Computed values

r2SCAN + SOC predicts that p-type conduction in NaYPO₄F (C2/m) (remark: The holes are so heavy that they may hop rather than move in bands, which the calculation assumes) has a Seebeck coefficient at 900 K and a carrier concentration of 1e+18 cm⁻³ of 895 uV/K, a Seebeck coefficient at 900 K and a carrier concentration of 1e+19 cm⁻³ of 697 uV/K, a Seebeck coefficient at 900 K and a carrier concentration of 1e+20 cm⁻³ of 498 uV/K and a Seebeck coefficient at 900 K and a carrier concentration of 1e+21 cm⁻³ of 301 uV/K. r2SCAN+rVV10 gives SnMnBa₂Se₅ (Cmc2₁) a formation enthalpy of -1.40 eV atom⁻¹. r²SCAN predicts that AlZnCa₆ (I4/mmm) has a bare Drude plasma energy of 3.43 eV, a minimum principal-axis bare plasma energy ħω_p,min of 2.97 eV, a position of the lowest plasmon resonance of 9.57 eV, a −ε′/ε″ (633 nm) of 1.8, a solar absorptance at zero transmittance of 30 % and a daylight transmission at 10 nm thickness of 60 %. r²SCAN predicts that Al₁₃Ru₄ (C2/m) has an average Bader volume per Ru atom of 36.1 Å3 and an average Bader volume per Al atom of 8.7 Å3. rigid-ion Morse (force field) gives Zn2SiO4-V (Imma) (+3% biaxial strain in the (001) plane) a cell volume per atom of 9.9 Å³/atom. In the lab, unstrained Zn2SiO4 (Imma) shows a volume of 9.90 Å³/atom (diffraction). r²SCAN gives Ac2PaPuN6 (P21/c) a 2p orbital population per N atom (occupied states) of 3.7 and a band center ε_2p − E_VBM of occupied N states of -2.16 eV. r²SCAN predicts that Al₃CuSe₅ (P1) has an elastic tensor component C11 of 66.4 GPa, an elastic tensor component C12 of 35.0 GPa, an elastic tensor component C13 of 32.6 GPa, an elastic tensor component C22 of 87.1 GPa, an elastic tensor component C23 of 21.3 GPa and an elastic tensor component C33 of 80.6 GPa. r²SCAN gives LaHfRh2 (P4/mmm) an average Bader volume per La atom of 21.1 Å3, an average Bader volume per Hf atom of 13.1 Å3 and an average Bader volume per Rh atom of 22.6 Å3. r²SCAN predicts that Fe₂WV (P4/mmm) has a shear elastic modulus of 88.8 GPa, a Young's modulus (Y) of 229 GPa, a Poisson's coefficient ν of 0.29, a D_calc of 10.9 g cm⁻³, an inverse volume compressibility of 179 GPa and a universal anisotropy index A^U of 0.09. r2SCAN+rVV10 predicts that PbInSnBr5 (C2/c) has a principal EFG component Vzz at the Pb site of 11.7 ×10²¹ V/m², an electric field gradient asymmetry η at the lead nucleus of 0.59, a principal EFG component Vzz at the In site of 4.46 ×10²¹ V/m², an electric field gradient asymmetry η at the indium nucleus of 0.59, an In quadrupolar coupling constant CQ (absolute value) of 83.3 MHz and a highest nuclear quadrupole resonance frequency of indium of 13.5 MHz. HSE06 predicts that Mg5SeTe4 (I-4m2) (-3% biaxial strain in the (001) plane) has a computed smallest direct gap of 3.017 eV. r2SCAN + SOC gives PtPd₂MgO₆ (Cmmm) (remark: The undoped crystal's own electrons and holes change the coefficient by 10 μV/K or more up to 10²⁰ per cm³ at 300 K, up to 10²⁰ at 600 K and up to 10²¹ at 900 K, and the second set's often at heavier doping and lower temperature too. Those values hang on the gap, and on giving electrons and holes the same relaxation time. r2SCAN usually makes a gap too narrow. HSE06 gives these bands a gap of 0.32 eV) a conductivity-to-relaxation-time ratio (undoped, c direction, 300 K) of 8.5 ×10¹⁸ per Ω m s, a conductivity-to-relaxation-time ratio (undoped, c direction, 600 K) of 30 ×10¹⁸ per Ω m s and a conductivity-to-relaxation-time ratio (undoped, c direction, 900 K) of 57 ×10¹⁸ per Ω m s. r²SCAN predicts that GaCuLa₂ (Pmmn) has a 5d orbital population per La atom (occupied states) of 2.3, a barycentre of the filled part of the La 5d band referenced to the Fermi energy of -1.89 eV, a 4f orbital population per La atom (occupied states) of 0.2, a barycentre of the filled part of the La 4f band referenced to the Fermi energy of -1.26 eV, a 3d orbital population per Cu atom (occupied states) of 9.7 and a barycentre of the filled part of the Cu 3d band referenced to the Fermi energy of -3.11 eV. r2SCAN with HSE06 band edges predicts that Co_Mg in ordered Mg₀.₈Hg₀.₂S (R3m) (site 3a at 0 0 0, in the growth that favours it most) has an E_f(q = +2, EF = E_VBM) of 0.60 eV, an E_f(q = +1, EF = E_VBM) of 0.14 eV, an E_f(q = 0, EF = E_VBM) of 0.31 eV, an E_f(q = -1, EF = E_VBM) of 2.64 eV and an E_f(q = -2, EF = E_VBM) of 5.52 eV. r2SCAN+rVV10 gives C₂₀H₂₄BrNO₃ (P1) an electron effective mass m* of 8.60 m_e. PBEsol gives AgK₂OBr (P4/mmm) a min. optical phonon freq. at Γ (imag. as negative) of 45.51 cm-1, a mean clamped-ion dielectric constant of 3.629, a long-wavelength refractive index n∞ averaged over polarisation directions of 1.905 and an optical anisotropy Δn (ne − no) of 0.185.